Calculated properties

CsCl-type MgSc / PBEsol / density: 2.541 g/cm³ / mean distance to the nearest neighbour: 3.086 Å / lattice constant a: 3.564 Å / mean distance from the Sc site to its 8 nearest neighbours: 3.086 Å; vs observed: a = 3.597 Å (experiment quoted from Pearson's Handbook)
tetragonal Co1 Li2 O1 S1 (P4/mmm, #123) / r2SCAN / largest atomic moment: 2.31 μB / magnetisation: 0.00 T
wurtzite aluminum nitride, under 8 GPa pressure / PBEsol / lattice constant a: 3.077 Å / lattice constant c: 4.912 Å / density: 3.379 g/cm³ / mean distance to the nearest neighbour: 1.868 Å / shortest distance from N to its first shell of neighbours: 1.868 Å / longest distance from N to its first shell of neighbours: 1.880 Å; vs observed: AlN (2H, P63mc) at ambient pressure: density = 3.26 g/cm³; AlN (cph, P63mc) at ambient pressure: a = 3.11, c = 4.965 Å
rhombohedral Na2 Nb1 O6 P1 (R32, #155) / r2SCAN / computed band gap: 2.45 eV
monoclinic Al3 Cs2 F13 Tl2 (P2/m, #10) / r2SCAN+rVV10 / volume: 16.5 Å³ per atom
orthorhombic Cu1 Li1 Si1 (Immm, #71) / r2SCAN / density: 4.24 g/cm³ / energy above competing phases: 109 meV/atom / cohesive energy: 3.50 eV/atom / states at Fermi level: 0.21 per eV per atom
tetragonal Co3 Si1 Y1 (P4mm, #99) / r2SCAN / density: 6.50 g/cm³ / energy above competing phases: 117 meV/atom / cohesive energy: 4.91 eV/atom / states at Fermi level: 0.69 per eV per atom
cubic zinc(II) oxide (F$\bar{4}$3m, #216) / PET-OMAD-S (machine-learned potential) / longitudinal speed of sound in a polycrystal: 5.824 km/s / transverse speed of sound in a polycrystal: 2.593 km/s / elastic Debye temperature: 382.7 K; vs observed: ZnO (P63mc): longitudinal speed of sound = 6.37 km/s (303 K), Debye temperature = 416 K; ZnO (zincite, P63mc): transverse speed of sound = 2.95 km/s
Fr2PoI4Br2 (I4/mmm) / r2SCAN+rVV10, harmonic / lowest optical phonon at Γ (negative if imaginary) by r2SCAN: 7 cm⁻¹ / highest phonon at Γ without the LO shift by r2SCAN: 168 cm⁻¹ / lowest phonon among the waves that double the cell (negative if imaginary) by r2SCAN: 17 cm⁻¹ / most imaginary phonon (negative, or 0 if there is none) by r2SCAN: 0 cm⁻¹ / top of the phonon spectrum by r2SCAN: 189 cm⁻¹ / mean phonon frequency by r2SCAN: 67 cm⁻¹
MoTc2 (P63/mmc) / r2SCAN / formation energy: 0.16 eV per atom
cubic Cu4 Pt1 Sc1 (F$\bar{4}$3m, #216) / isotropic Eliashberg theory in PBEsol / superconducting temperature by isotropic Eliashberg theory: 0.1 K
GeSiC2 (P-6m2), -3% uniaxial strain along [1-100], other dimensions held / r2SCAN+D3(BJ) / hole mass (harmonic mean over directions): 0.547 m_e / energy relative to the unstrained cell: 22.91 meV/atom / uniaxial stress, positive in tension: -16.15 GPa